Simulation summary

Q: What does a learned potential, quasi-harmonic to first order, at constant pressure, on a structure that the potential relaxed and DFT didn't give for Tl3Hg4Pd2Pr in I4/mmm?
A: The heat capacity at constant pressure at 300 K by a learned potential is 255 J/(mol K).

Task: estimate the PET-OMat, quasi-harmonic to first order, at constant pressure (on a structure that the potential relaxed and DFT didn't) result for ScAs in Fm-3m.
Answer: heat capacity at constant pressure at 300 K by a learned potential 47.6 J/(mol K)

Task: estimate the PBEsol, harmonic, at constant volume result for Al3AgS5 in P1.
Answer: harmonic heat capacity at 298 K by PBEsol 192.6 J/(mol K)

Task: estimate the GGA-PBEsol result for fcc La.
Answer: heat capacity at constant pressure at 300 K 25.98 J/(mol K)
Measurements on La (P63/mmc) find a heat capacity of 26 J/(mol K) (273 to 373 K, mean over the range).

Task: estimate the PET-OMAD-S (machine-learned potential) result for AuCu3-type In3Y.
Answer: lowest optical phonon at the zone centre (negative if imaginary) 93.84 cm⁻¹, mean linear thermal expansion coefficient at 300 K 20.47 10⁻⁶/K, mean Grüneisen parameter at 300 K 2.156, heat capacity at constant pressure at 300 K 101.48 J/(mol K) and entropy at 298.15 K 177.68 J/(mol K)
As measured, it has a linear thermal expansion coefficient of 18.2 10⁻⁶/K (293 K, X-ray diffraction).

Task: estimate the PBEsol, quasi-harmonic to first order, at constant pressure, with the electrons' part, if any result for LuMgCo2B8 in Amm2.
Answer: heat capacity at constant pressure at 300 K by PBEsol 199 J/(mol K)

Q: What does PBEsol, quasi-harmonic to first order, at constant pressure, with the electrons' part, if any give for Cd2Au4Sr in I4/mmm?
A: The heat capacity at constant pressure at 300 K by PBEsol is 180.6 J/(mol K).

Q: What does PET-OMat, harmonic, at constant volume, on a structure that the potential relaxed and DFT didn't give for TaInS3I in Cmc2_1?
A: The harmonic heat capacity at 298 K by a learned potential is 138.0 J/(mol K).

Task: estimate the PET-MAD, harmonic, on a structure that the potential relaxed and DFT didn't result for Na5GeP3O12 in R32.
Answer: ratio of the lowest phonon gap's upper edge to its lower (1 if there is no gap) by a learned potential 1.04, zero-point energy by a learned potential 79.9 meV per atom and vibrational entropy at 298 K by a learned potential 414 J/(mol K)

Task: estimate the a learned potential, quasi-harmonic to first order, at constant pressure, on a structure that the potential relaxed and DFT didn't result for LaNaO2 in Fd-3m.
Answer: heat capacity at constant pressure at 300 K by a learned potential 91.6 J/(mol K)

Q: What does PBEsol, quasi-harmonic to first order, at constant pressure, with the electrons' part, if any give for Mg2NCl in R-3m?
A: The heat capacity at constant pressure at 300 K by PBEsol is 84.8 J/(mol K).

Q: What does PET-OMAD-S (machine-learned potential) give for Be in P6_3/mmc (at p = 1.5 GPa)?
A: The entropy at 298.15 K is 8.725 J/(mol K).
In the lab, Be (P63/mmc) at ambient pressure shows a standard entropy of 9.5 J/(mol K) (298.15 K).

Task: estimate the self-consistent phonons (a learned potential corrected by PBEsol, on DFT's structure as the potential relaxed it when warm) result for Ba2NF in R-3m (temperature: 300).
Answer: vibrational entropy at 300 K by SCPH in a potential corrected to PBEsol 153.2 J/(mol K) and temperature from which it is stable by SCPH in a potential corrected to PBEsol 0.0 K

Q: What does GGA-PBEsol give for chalcopyrite AlAgSe2?
A: The lowest optical phonon at the zone centre (negative if imaginary) is 25.82 cm⁻¹, the mean linear thermal expansion coefficient at 300 K is 3.681 10⁻⁶/K, the mean Grüneisen parameter at 300 K is 0.429, the heat capacity at constant pressure at 300 K is 92.68 J/(mol K) and the entropy at 298.15 K is 151.44 J/(mol K).

Task: estimate the r2SCAN, harmonic, at constant volume result for CaNiN in P42/mmc (at: X).
Answer: harmonic heat capacity at 298 K by r2SCAN 60.0 J/(mol K)

Task: estimate the LDA result for LiH in Fm-3m (remark: doubtful).
Answer: mean linear thermal expansion coefficient at 300 K 25.41 10⁻⁶/K, mean Grüneisen parameter at 300 K 1.073, heat capacity at constant pressure at 300 K 26.64 J/(mol K) and entropy at 298.15 K 17.248 J/(mol K)
Experiment gives it a linear thermal expansion coefficient of 52.4 10⁻⁶/K (polycrystal, 300 to 755 K, mean, pressed rods, dilatometry), a heat capacity of 27.9 J/(mol K) (298.15 K) and a standard entropy of 20.01 J/(mol K) (298 K).

Task: estimate the r2SCAN, harmonic result for Ho2Ba3O6 in R-3c.
Answer: ratio of the lowest phonon gap's upper edge to its lower (1 if there is no gap) by r2SCAN 1.04, zero-point energy by r2SCAN 43.0 meV per atom and vibrational entropy at 298 K by r2SCAN 323 J/(mol K)

Task: estimate the self-consistent phonons (a learned potential corrected by PBEsol, on DFT's structure as the potential relaxed it when warm) result for IrAsS in Pmn2_1 (temperature: 300).
Answer: vibrational entropy at 300 K by SCPH in a potential corrected to PBEsol 74.1 J/(mol K) and temperature from which it is stable by SCPH in a potential corrected to PBEsol 0.0 K

Task: estimate the PET-OMAD-S (machine-learned potential) result for A15 Mo3Ge.
Answer: mean linear thermal expansion coefficient at 300 K 6.389 10⁻⁶/K, mean Grüneisen parameter at 300 K 1.723, heat capacity at constant pressure at 300 K 93.24 J/(mol K) and entropy at 298.15 K 113.00 J/(mol K)

Task: estimate the PET-OMAD-S (machine-learned potential) result for Ga2CoRu in P4/mmm.
Answer: lowest optical phonon at the zone centre (negative if imaginary) 143.0 cm⁻¹, mean linear thermal expansion coefficient at 300 K 11.37 10⁻⁶/K, mean Grüneisen parameter at 300 K 2.096, heat capacity at constant pressure at 300 K 95.32 J/(mol K) and entropy at 298.15 K 121.68 J/(mol K)

Task: estimate the PBEsol, quasi-harmonic to first order, at constant pressure result for Ag7Li in Fm-3m.
Answer: heat capacity at constant pressure at 300 K by PBEsol 200.0 J/(mol K)

Q: What does GGA-PBEsol give for alpha-Ga2O3?
A: The lowest optical phonon at the zone centre (negative if imaginary) is 150.9 cm⁻¹, the mean linear thermal expansion coefficient at 300 K is 6.998 10⁻⁶/K, the mean Grüneisen parameter at 300 K is 1.424, the heat capacity at constant pressure at 300 K is 94.90 J/(mol K) and the entropy at 298.15 K is 84.20 J/(mol K).
Experiment gives it a linear thermal expansion coefficient of 9.347 10⁻⁶/K (along c, 273 K, constant). Experiment gives Ga2O3 (C2/m) a standard entropy of 85 J/(mol K) (298.15 K, evaluated compilation). Experiment gives Ga2O3 (rhombic) a heat capacity of 92.1 J/(mol K) (298 K).

Task: estimate the PET-OMAD-S (machine-learned potential) result for 4H-Ge in P6_3/mmc.
Answer: entropy at 298.15 K 33.02 J/(mol K)
In experiments on Ge (Fd-3m), the standard entropy is 31.09 J/(mol K) (298.15 K, evaluated compilation).

Q: What does GGA-PBEsol give for alpha-W?
A: The mean linear thermal expansion coefficient at 300 K is 4.347 10⁻⁶/K, the mean Grüneisen parameter at 300 K is 1.683, the heat capacity at constant pressure at 300 K is 24.17 J/(mol K) and the entropy at 298.15 K is 32.89 J/(mol K).
Experimentally, it has a linear thermal expansion coefficient of 4.5 10⁻⁶/K (298 K, CRC Handbook value), a Grüneisen parameter of 1.7 (298 K, thermal expansion), a heat capacity of 24.6 J/(mol K) (298 K) and a standard entropy of 33.5 J/(mol K) (bcc, 298 K).